Calculated properties

ZrGeTe₄ in Cmc2₁ | r2SCAN+rVV10 | cell volume per atom: 29.9 Å^3/atom [observed: volume = 29.04 Å³/atom (150 K, diffraction)]
Ir₃Mo in P6₃/mmc | r²SCAN | cell volume per atom: 14.4 Å^3/atom [observed: volume = 14.29 Å³/atom (diffraction)]
UTlCl₆ in C2/m | r2SCAN+U | cell volume per atom: 31.7 Å^3/atom
ScCoAgF₆ in P3̄1c | r2SCAN+U | cell volume per atom: 14.4 Å^3/atom
Mo₃Ta₃B₄ in Amm2 | r²SCAN | cell volume per atom: 11.9 Å^3/atom
La2Mg in I4/mmm | r²SCAN | cell volume per atom: 33.9 Å^3/atom
pyrochlore yttrium dititanate | HSE06 | cell volume per atom: 11.6 Å^3/atom [observed: volume = 11.70 Å³/atom (293 K, diffraction)]
AuCuLaGe₂ in I4̄m2 | r²SCAN | cell volume per atom: 19.5 Å^3/atom
Pt₂YSi₂ in I4/mmm | BEEF-vdW | cell volume per atom: 17.4 Å^3/atom
Nb₄Ti₅Al₂Li₄O₂₅ in P1 | r²SCAN | cell volume per atom: 11.6 Å^3/atom
ScRu3Au in P2/c | r²SCAN | cell volume per atom: 15.7 Å^3/atom
MnCl₄ (manganese(IV) chloride) in P2/c | r2SCAN+U+rVV10 | cell volume per atom: 22.9 Å^3/atom